DFT results

Mg4AlGa3As4O4 [P1, no. 1]
functional: hybrid DFT (HSE06)
computed band gap Eg: 1.80 eV

ordered MgS0.2Te0.8 [I-4m2, no. 119]
functional: DFT (r2SCAN)
lowest Γ-point phonon frequency excluding acoustic modes (imaginary reported as negative): 42.34 1/cm
average lattice thermal conductivity at 300 K: 8.770 W/mK
basal-plane (⊥ c) lattice thermal conductivity at T = 300 K: 10.09 W/mK
directionally averaged lattice thermal conductivity at 300 K without isotope scattering: 9.162 W/mK

ScAgCuIn [F-43m, no. 216], +2% (001) biaxial strain
functional: PET-OMat-S (machine-learned potential)
lowest Γ-point phonon frequency excluding acoustic modes (imaginary reported as negative): 96.44 1/cm

Sr3Au4 [R-3]
functional: DFT (r2SCAN)
volume-normalised absorption cross-section of a small spherical particle in water over 400–700 nm: 25 μm²/μm³
volume-normalised absorption cross-section of a small spherical particle in water over 700–1350 nm: 9.4 μm²/μm³

LaCuBeSi2S7 [P31, no. 144]
functional: hybrid DFT (HSE06)
computed minimum direct band gap: 2.60 eV

Cu2NiSn [P4/mmm]
functional: DFT (r2SCAN)
width of the hyperbolic frequency range: 0.00 eV
mean imaginary dielectric constant ε₂ due to interband transitions at wavelengths of 800 to 2500 nm: 13

Ba2BiNbO6 [C2/m]
functional: r2SCAN shifted to the HSE06 gap
direct absorption edge (α = 1 μm⁻¹): 3.21 eV
computed absorption onset relative to the band gap: 0.12 eV
direct absorption edge (α = 10 μm⁻¹): 3.78 eV
α at 589 nm (direct transitions only): 0.00 per μm
photovoltaic efficiency limit of a 0.5 μm film from direct optical transitions: 2.6 %

WNb [P42/mmc, no. 131], fixed WMo cell
functional: DFT (LDA)
density of states N(E) averaged over approximately EF ± 0.2 eV: 0.909 states/eV per atom

ordered TiS0.5Se1.5, 2D slab
functional: PET-OMAD-S (machine-learned potential)
formation energy from the elements: -1.18 eV/atom

Ni4BP [C2/c]
functional: DFT (r2SCAN)
volume-normalised absorption cross-section of a small spherical particle in water over 400–700 nm: 18 μm²/μm³
volume-normalised absorption cross-section of a small spherical particle in water over 700–1350 nm: 6.0 μm²/μm³

Rb2NaRhCl6 [P-3m1, no. 164]
functional: r2SCAN + spin-orbit coupling
valence-band spin splitting: 0.00 meV
linear-in-k valence-band spin-splitting parameter: 0.00 eV Å
spin splitting of the conduction band: 0.00 meV
conduction band spin splitting parameter αc: 0.00 eV Å

Ni13Ga9 [C2/m, no. 12]
functional: DFT (r2SCAN)
plasma frequency ωp: 3.02 eV
rms Fermi velocity ⟨v_F²⟩^(1/2): 2.99 ×10⁵ m/s
interconnect figure of merit ρλ: 17.5 ×10⁻¹⁶ Ω m²
minimum plasma energy ħω_p: 2.31 eV
largest principal plasma frequency: 3.52 eV
ρλ product along the best axis: 13.2 ×10⁻¹⁶ Ω m²

Rb2PdF6 [Fm-3m], S on F's site
functional: r2SCAN with HSE06 band edges
ZPL energy for hole capture by the -1 charge state: 4.15 eV
structural relaxation energy after a defect of charge -1 captures a hole: 0.56 eV
mean phonon energy Eph for capture of a hole by the -1 charge state: 41 meV
lower limit on the Huang–Rhys factor for hole capture by a center of charge -1: 13.4
classical activation barrier to radiationless hole capture at a centre of charge -1: 5.83 eV
emission peak energy for radiative hole capture in charge state -1: 3.60 eV

barium pentatitanate [P21/c, no. 14], hole carriers
functional: r2SCAN + spin-orbit coupling
Seebeck coefficient at 900 K and a carrier concentration of 1e+18 cm⁻³: 786 uV/K
Seebeck coefficient at 900 K and a carrier concentration of 1e+19 cm⁻³: 588 uV/K
Seebeck coefficient at 900 K and a carrier concentration of 1e+20 cm⁻³: 390 uV/K
Seebeck coefficient at 900 K and a carrier concentration of 1e+21 cm⁻³: 196 uV/K

Nb2Al [P42/mnm, no. 136], neutral Nb vacancy (VNb), 8j site at (0.18, 0.18, 0.25), Nb-rich conditions
functional: DFT (r2SCAN)
formation energy E_f: 2.89 eV

trigonal Sc2C(0001)/tetragonal Pb2ZrTiO6(100) [perovskite (110)]
functional: r2SCAN+rVV10
smallest cross-interface atomic separation: 2.07 angstrom
interface dipole potential: 0.82 eV

C10H9ClN4S [P-1]
functional: r2SCAN+rVV10 shifted to the HSE06 gap
long-wavelength index of refraction: 1.88
high-frequency relative permittivity: 3.52
index of refraction n for 589 nm light: 1.96
long-wavelength Δn: 0.567
double refraction for 589 nm light: 0.695
constringence: 11

Rb2NbCl6 [I4/mmm, no. 139]
functional: r2SCAN+rVV10
elastic stiffness C11: 29.6 GPa
elastic stiffness C12: 10.1 GPa
elastic stiffness C13: 15.9 GPa
elastic stiffness C33: 26.0 GPa
elastic stiffness C44: 9.3 GPa
elastic stiffness C66: 9.7 GPa

Na2YScSeS3 [Pm]
functional: DFT-PBEsol
vL (polycrystal): 5.196 km s⁻¹
polycrystalline transverse sound velocity: 3.066 km s⁻¹
ΘD (elastic): 363.3 K

LiGaSSe [I212121, no. 24]
functional: DFT-PBEsol
lowest Γ-point phonon frequency excluding acoustic modes (imaginary reported as negative): 83.06 1/cm
average high-frequency dielectric constant: 5.550
orientationally averaged refractive index in the long-wavelength limit: 2.356

Y4RhSn8 [Pmm2, no. 25]
functional: DFT (r2SCAN)
elastic stiffness C11: 125 GPa
elastic stiffness C12: 48.2 GPa
elastic stiffness C13: 43.6 GPa
elastic stiffness C22: 113 GPa
elastic stiffness C23: 48.6 GPa
elastic stiffness C33: 93.5 GPa

InAlF6 [C2/m]
functional: r2SCAN+rVV10
in-plane me*: 0.56 m₀
electron effective mass mn* (density of states): 0.60 m₀
effective density of states at the conduction band edge at 300 K: 1.2e+19 cm⁻³
hole effective mass mp*: 5.0 m₀
hole eff. mass (in-plane): 7.5 m₀
m*_DOS,h: 11 m₀

Cs2As3 [Fmmm, no. 69], substitutional Sn on the As site (SnAs) (site 2 of 2), 1-in-18 replacement
functional: hybrid DFT (HSE06)
substitution energy: 0.70 eV

manganese orthosilicate [Pnma, no. 62]
functional: DFT (r2SCAN)
incompressibility: 130 GPa
lab value: bulk modulus 128.9 GPa (300 K, adiabatic, isotropic average)

tricalcium aluminate [R3c, no. 161]
functional: DFT (r2SCAN)
V/N: 13.5 Å³ per atom
lab value: Ca3Al2O6 (Pm-3m): volume 13.43 Å³/atom (diffraction)

Y2Ga2Ge2N [I4/mmm, no. 139], under 2.5 GPa pressure
functional: PET-OMat-S (machine-learned potential)
V/N: 18.4 Å³ per atom

Ca2ZnIn3 [Pmm2, no. 25]
functional: DFT (r2SCAN)
V/N: 25.5 Å³ per atom

hexagonal Ti(0001)/monoclinic Ba2Bi2O5(100)
functional: r2SCAN+rVV10
remark: this method failed a lab check: work of separation
interfacial work of separation: 2.50 J m⁻²

ordered MgTe0.5Se0.5 [R-3m, no. 166]
functional: r2SCAN shifted to the HSE06 gap + spin-orbit coupling
no(589 nm): 2.86
refractive index along the c axis at 589 nm: 2.81

NaAgCdSiTe4 [I-4, no. 82]
functional: HISS
remark: without LO-TO splitting
highest Γ-point phonon frequency: 373 1/cm

hexagonal palladium monotelluride
functional: DFT (r2SCAN)
density ρ: 8.94 g/cm3
energy above the lowest-energy combination of other phases: 23 meV/atom
cohesive energy Ec: 3.54 eV/atom
total DOS at the Fermi energy: 0.53 per eV per atom
lab value: density 9.18 g/cm³ (kotulskite, nickeline type), cohesive energy 626 kJ/mol (heats of formation)

Sr3MnAs3 [Pnma, no. 62], at 600 kelvin
functional: r2SCAN+rVV10
median heat-carrier speed in the most thermally conductive direction: 1.5 km s⁻¹
median relaxation time of heat-carrying phonons along the highest-κ direction: 2.9 ps